Task: estimate the r2SCAN result for VWC$_2$ (No. 187).
Answer: mean density of states in a window of roughly ±0.2 eV centred on E$_F$ 0.490 states/eV per atom, ⟨v$_F$⟩ 4.910 10⁵ m/s, isotropically averaged Drude plasma energy 5.647 eV, in-plane Drude plasma frequency 4.332 eV, Drude plasma frequency for light polarized along c 7.624 eV and directionally averaged resistivity–mean free path product 8.364 10⁻¹⁶ Ω m²

Q: What does LDA give for In$_2$Li$_3$ (No. 166)?
A: The mean density of states in a window of roughly ±0.2 eV centred on E$_F$ is 0.211 states/eV per atom.

Q: What does LDA give for WTaN (No. 129)?
A: The mean density of states in a window of roughly ±0.2 eV centred on E$_F$ is 0.242 states/eV per atom.

Q: What does r2SCAN give for AlB2-type scandium diboride (No. 191) (-0.8% equibiaxial strain in (10-10))?
A: The mean density of states in a window of roughly ±0.2 eV centred on E$_F$ is 0.276 states/eV per atom, the ⟨v$_F$⟩ is 6.349 10⁵ m/s, the isotropically averaged Drude plasma energy is 5.590 eV, the directionally averaged resistivity–mean free path product is 10.61 10⁻¹⁶ Ω m², the energy difference ΔE with respect to the unstrained lattice is 2.088 meV atom⁻¹ and the avg. in-plane stress (+ = tension) is -4.213 GPa.

Task: estimate the LDA result for V3NbN4 (Pm-3m).
Answer: mean density of states in a window of roughly ±0.2 eV centred on E$_F$ 0.817 states/eV per atom

Task: estimate the PBEsol result for TiP (P63/mmc).
Answer: mean density of states in a window of roughly ±0.2 eV centred on E$_F$ 0.739 states/eV per atom, isotropically averaged Drude plasma energy 3.878 eV, in-plane Drude plasma frequency 3.493 eV, Drude plasma frequency for light polarized along c 4.550 eV, directionally averaged resistivity–mean free path product 11.65 10⁻¹⁶ Ω m² and bulk resistivity × MFP, basal plane 14.49 10⁻¹⁶ Ω m²

Task: estimate the LDA result for AuAg2Pd (P-6m2) (on the lattice of AuAg2In) (remark: doubtful).
Answer: mean density of states in a window of roughly ±0.2 eV centred on E$_F$ 0.376 states/eV per atom and ⟨v$_F$⟩ 8.819 10⁵ m/s

Task: estimate the LDA result for NbHfC$_2$ (No. 141) (keeping the HfZrC$_2$ lattice).
Answer: mean density of states in a window of roughly ±0.2 eV centred on E$_F$ 0.295 states/eV per atom

Task: estimate the BLYP result for CrB-type CaSi (Cmcm).
Answer: mean density of states in a window of roughly ±0.2 eV centred on E$_F$ 0.409 states/eV per atom

Q: What does r2SCAN give for hexagonal close-packed sodium?
A: The mean density of states in a window of roughly ±0.2 eV centred on E$_F$ is 0.453 states/eV per atom.

Task: estimate the PBE result for body-centered tetragonal indium (under biaxial strain of +1.5% in the (110) plane, other dimensions fixed).
Answer: mean density of states in a window of roughly ±0.2 eV centred on E$_F$ 0.452 states/eV per atom, ⟨v$_F$⟩ 14.86 10⁵ m/s, isotropically averaged Drude plasma energy 10.42 eV, directionally averaged resistivity–mean free path product 7.229 10⁻¹⁶ Ω m² and avg. in-plane stress (+ = tension) 1.112 GPa
In experiments on unstrained In (I4/mmm), the plasma energy is 10.9 eV (unrestricted Drude plus two-Lorentz fit).

Task: estimate the PBE result for LuAl2 (Fd-3m) (on the lattice of YAl2).
Answer: mean density of states in a window of roughly ±0.2 eV centred on E$_F$ 0.588 states/eV per atom

Task: estimate the PBEsol result for SnAg$_2$Au$_3$ (No. 12) (under biaxial strain of +2.4% in the (001) plane, other dimensions fixed).
Answer: mean density of states in a window of roughly ±0.2 eV centred on E$_F$ 0.262 states/eV per atom and avg. in-plane stress (+ = tension) 5.855 GPa

Q: What does revTPSS give for Ni$_3$Co$_4$Mn (No. 115)?
A: The mean density of states in a window of roughly ±0.2 eV centred on E$_F$ is 0.944 states/eV per atom, the spin polarization near the Fermi level is -52.73 % and the largest local magnetic moment (spin contribution) is 3.124 μB.

Q: What does WC give for CuIrMo$_2$ (No. 99)?
A: The mean density of states in a window of roughly ±0.2 eV centred on E$_F$ is 1.204 states/eV per atom and the ⟨v$_F$⟩ is 2.229 10⁵ m/s.

Task: estimate the r2SCAN result for RuO$_2$ (ruthenium(IV) oxide) (No. 136) (under biaxial strain of +3% in the (001) plane, other dimensions fixed).
Answer: mean density of states in a window of roughly ±0.2 eV centred on E$_F$ 0.557 states/eV per atom, energy difference ΔE with respect to the unstrained lattice 32.33 meV atom⁻¹ and avg. in-plane stress (+ = tension) 15.36 GPa